First-principles data

1. VMnIrGa [Imm2]: r2SCAN density 11.07 g/cm³, cohesive energy 4.89 eV/atom, states at Fermi level 0.49 per eV per atom
2. B₂Mg₂Pd₅Zn [P4/mbm]: r2SCAN net moment 0.0 μB per atom
3. tau-MnAl [P4/mmm]: PBE density 5.15 g/cm³, energy above competing phases -1 meV/atom, cohesive energy 3.91 eV/atom, states at Fermi level 0.52 per eV per atom [experiment: MnAl (τ (L1_0), P4/mmm): density 5.2 g/cm³]
4. ordered In₀.₅Ga₀.₅Se, freestanding sheet, uniaxial Δa/a0 = +3.2% at fixed transverse dimensions, with a the shortest lattice vector: LDA (remark: doubtful) ionization potential 5.9 eV
5. O₂₃Si₁₂ [C2]: an optimally tuned hybrid (PBE-based) theoretical excess of the least direct gap over the band gap, by the optimally tuned hybrid 0.00 eV, tuned share of exact exchange at short range 53.1 %, spread of the Wannier function that it's tuned on 2.29 Å²
6. Co₂SiV₃ [Fd3̄m]: r2SCAN (remark: the magnetic order is undecided) largest atomic moment 0.81 μB, magnetisation 0.64 T, size of the spin polarisation at Fermi level 98 %
7. MoO₄Sc [P1̄]: r2SCAN+rVV10 density 4.99 g/cm³, energy above competing phases 31 meV/atom, cohesive energy 6.46 eV/atom
8. AuNbRb₂S₄ [P2₁/m]: the Bethe-Salpeter equation (on r2SCAN's bands) binding energy of the lowest singlet exciton by the Bethe-Salpeter equation 0.663 eV, height of the first bright exciton above the lowest singlet 155 meV, total oscillator strength of the first bright exciton 0.61 per nm³, best-polarised oscillator strength of the first bright exciton 1.8 per nm³, height of the lowest singlet exciton above the lowest triplet 156.4 meV
9. KLiSe [P4/nmm], (110)-plane biaxial strain: -0.75%: PBEsol (remark: without LO-TO splitting) top optical phonon 378 cm⁻¹
10. O₂Se [Pna2₁]: r2SCAN+rVV10 volume 14 Å³ per atom [experiment: O2Se (P42/mbc): volume 14.58 Å³/atom (139 K, diffraction)]
11. Ca₂CoO₇Si₂ [P4̄2₁m], AFM, alternating (100) planes: LDA largest spin moment on one atom 2.482 μB [experiment: Ca2CoO7Si2 (melilite (averaged tetragonal structure), P-421m): ordered moment 3.1 μB (single crystal, for Co, 2 K, single-crystal neutron diffraction)]
12. α-AlLiO₂ [R3̄m], (112̄0)-plane biaxial strain: +1.6%: PBE (remark: doubtful) hole mass (harmonic mean over directions) 1.708 m_e
13. BN [F4̄3m], (001)-plane biaxial strain: +3%: PET-OMat-S+D3(BJ) (machine-learned potential) volume 6 Å³ per atom [experiment: unstrained BN (F-43m): volume 5.91 Å³/atom (diffraction)]
14. BGa₃H₁₆Li₄ [P1]: r2SCAN density 1.72 g/cm³, cohesive energy 2.63 eV/atom
15. Ca₃P₂ [P3̄m1], +1% [112̄0] uniaxial strain: GLLB-SC hole mass (harmonic mean over directions) 0.523 m_e
16. CsMgSmTe₃ [Cmcm]: PBE density 4.77 g/cm³, energy above competing phases -17 meV/atom
17. CrFeMn₂O₆ [R3]: r2SCAN density 5.29 g/cm³, cohesive energy 5.19 eV/atom
18. AlGa₂P₃ [I4̄m2]: HSE06@PBE theoretical band gap 2.3 eV
19. NbBe2 [Fd-3m]: PBE density 5.29 g/cm³, energy above competing phases 21 meV/atom, cohesive energy 5.00 eV/atom, states at Fermi level 0.57 per eV per atom [experiment: density 5.279 g/cm³ (X-ray density)]
20. LaPd [Fm3̄m]: r2SCAN density 7.45 g/cm³, energy above competing phases 71 meV/atom, cohesive energy 4.79 eV/atom, states at Fermi level 0.59 per eV per atom
21. As₂Se₃ [C2/m]: LDA theoretical band gap 0.4 eV [experiment: As2Se3 (phase not stated): optical gap 1.78 eV (single crystal, 298 K, photon energy where absorption coefficient is 100 cm-1)]
22. CaSi2 [I41/amd]: PBEsol energy of formation -0.4 eV per atom [experiment: CaSi2 (C12, R-3m): formation enthalpy -151 kJ/mol (298 K)]
23. CsF₆FePd [Imma]: r2SCAN+rVV10 density 4.61 g/cm³, energy above competing phases 4 meV/atom, cohesive energy 4.10 eV/atom [experiment: CsF6FePd (cubic, Fd-3m): density 4.51 g/cm³ (X-ray)]
24. delafossite CuInO₂ [R3̄m]: r2SCAN density 6.39 g/cm³, energy above competing phases 17 meV/atom, cohesive energy 4.32 eV/atom
25. ordered Hg₀.₅Cd₀.₅S [R3m]: Stillinger-Weber (force field) volume 25 Å³ per atom
26. WMoSeTe3 [P3m1]: LDA theoretical band gap 0.4 eV
27. TaCoAs [Pnma]: r2SCAN density 12.64 g/cm³, cohesive energy 5.56 eV/atom, states at Fermi level 0.40 per eV per atom
28. cubic CdF₂, (001)-plane biaxial strain: +1.6%: PBEsol energy relative to the unstrained cell 3.959 meV/atom, mean in-plane stress, positive in tension 3.049 GPa
29. BrCl₃Nb₂O₃ [Pna2₁]: r2SCAN energy of formation -2.1 eV per atom
30. Lu2CS [P63/mmc]: r2SCAN energy of formation -1.5 eV per atom
31. BCaLiN₂ [P4/nmm]: r2SCAN volume 12 Å³ per atom
32. CoMgSb [F4̄3m]: r2SCAN net moment 0.0 μB per atom